Calculated properties

We ran HSE06 on an antiperovskite Ca3PbO(110) slab (top layer half a layer of Ca, then CaPbO, from the bulk band edges) and found that its surface ionisation energy is 1.87 eV. When the (110) surface of AlSb in F-43m is calculated with r2SCAN+rVV10, the surface ionisation energy is 5.09 eV. Experiment gives the (110) surface of AlSb (F-43m) a surface ionisation energy of 5.22 eV ((110) face). When a sheet of SnAt2 (two layers, turned 180°, At over At) is calculated with r2SCAN, the ionisation energy is 5.39 eV. When a sheet of InGa2TeSe2 (+2% uniaxial strain in its plane, at right angles to a shortest lattice vector) is calculated with r2SCAN (remark: doubtful), the ionisation energy is 5.46 eV. We ran r2SCAN+rVV10 on an orthorhombic KSrBi(100) slab in Pnma and found that its surface ionisation energy is 2.84 eV. When a tetragonal GeSc2Te4(100) slab in I-4m2 (11.6 Å film) is calculated with PBEsol, the surface ionisation energy is 4.84 eV. When a monoclinic BaUTiO6(011) slab in P21/c (top layer O, then O and Ba, from the bulk band edges) is calculated with r2SCAN, the surface ionisation energy is 5.96 eV. When a Tutton salt Rb2Ni(SeO4)2·6H2O(10-2) slab (top layer half a layer of H, then half a layer of H and H, from the bulk band edges) is calculated with HSE06, the surface ionisation energy is 7.26 eV. When a monoclinic SrBiO2Br(010) slab in P21/m (6.4 Å film) is calculated with r2SCAN+D3(BJ)-ATM (remark: doubtful: the cell's symmetry or starting geometry may have kept it from a lower structure), the surface ionisation energy is 5.33 eV. When a trigonal Mg2CdO3(10-12) slab in P-3m1 is calculated with r2SCAN, the surface ionisation energy is 5.26 eV. We ran HSE06 on the (110) surface of antifluorite Li2Se in Fm-3m (ending in Li2Se over Li2Se, from the bulk band edges) and found that its surface ionisation energy is 5.80 eV. We ran r2SCAN on a triclinic barium hexatitanate(100) slab in P-1 (top layer O, then O and TiO, from the bulk band edges) and found that its surface ionisation energy is 7.41 eV.